Q: What does GFN1-xTB (tight binding) give for fluorite-type CoSi2 (at 10 GPa)?
A: The lowest optical phonon at the zone centre (negative if imaginary) is 360.1 cm⁻¹.

Q: What does r2SCAN give for PbGeS3 (Pnma, no. 62)?
A: The energy of formation is -0.40 eV per atom.

Q: What does r2SCAN give for rock-salt HfC (Fm-3m)?
A: The resistivity at 300 K is 13.1 μΩ cm.
Measurements on it find a resistivity of 40 μΩ cm (cubic, 293 K).

Q: What does SevenNet-0 (machine-learned potential) give for AlCd2InO5 (P6_3/mmc, no. 194)?
A: The lowest optical phonon at the zone centre (negative if imaginary) is -114.7 cm⁻¹.

Q: What does LDA give for rock-salt NbC?
A: The density of states within about 0.2 eV of the Fermi level is 0.357 states/eV per atom, the mean Fermi velocity is 8.245 10⁵ m/s, the Drude plasma energy (mean over directions) is 7.614 eV and the resistivity times mean free path, ρλ (mean over directions) is 7.064 10⁻¹⁶ Ω m².

Q: What does r2SCAN+rVV10, from the Fermi surface give for ErCoSi2 (Cmcm, no. 63)?
A: The mean plasma frequency is 4.80 eV.

Task: estimate the r2SCAN result for MgV8O9 (C2/m, no. 12).
Answer: density 5.46 g/cm³ and cohesive energy 5.89 eV/atom

Q: What does r2SCAN give for La2Rh3Ge5 (Ibam, no. 72)?
A: The volume is 18.9 Å³ per atom.

Q: What does r2SCAN+rVV10 give for zinc-blende CuCl?
A: The calculated band gap is 0.95 eV.
Experiment gives it a band gap of 3.4 eV (sphalerite, 4.2 K, direct).

Task: estimate the PBE result for EuAg2Si2 (I4/mmm, no. 139).
Answer: volume 19.6 Å³ per atom
Experiment gives EuAg2Si2 (I4/mmm) a volume of 19.48 Å³/atom (diffraction).

Q: What does HSE06 give for trigonal YOF?
A: The calculated band gap is 6.65 eV.
In the lab, it shows a band gap of 7.2 eV (powder).

Q: What does r2SCAN give for C2HN3 (Cc, no. 9)?
A: The static permittivity is 7.1.

Task: estimate the r2SCAN result for LiSbF6 (Fm-3m).
Answer: density 3.39 g/cm³, energy above competing phases 15 meV/atom and cohesive energy 3.90 eV/atom

Q: What does r2SCAN+rVV10 give for LaMnNS (P4/nmm)?
A: The largest atomic moment is 3.80 μB, the magnetisation is 0.00 T, the size of the spin polarisation at Fermi level is 0.0 % and the lead of parallel spins over the best other order is -172 meV per magnetic atom.

Task: estimate the PBE result for Ho2Zr7Co2Ge4 (P4/mbm, no. 127).
Answer: volume 20.1 Å³ per atom

Task: estimate the PBEsol result for B1 CdO (-1.5% biaxial strain in the (111) plane).
Answer: lattice constant a 4.669 Å, density 8.383 g/cm³, mean distance to the nearest neighbour 2.335 Å, shortest distance from Cd to its first shell of neighbours 2.335 Å, longest distance from Cd to its first shell of neighbours 2.335 Å and strain normal to the (111) plane 1.637 %
Measurements on unstrained CdO (NaCl structure, Fm-3m) find a = 4.694 Å (298 K). Measurements on unstrained CdO (cubic, Fm-3m) find a density of 8.238 g/cm³ (300 K, X-ray cell volume).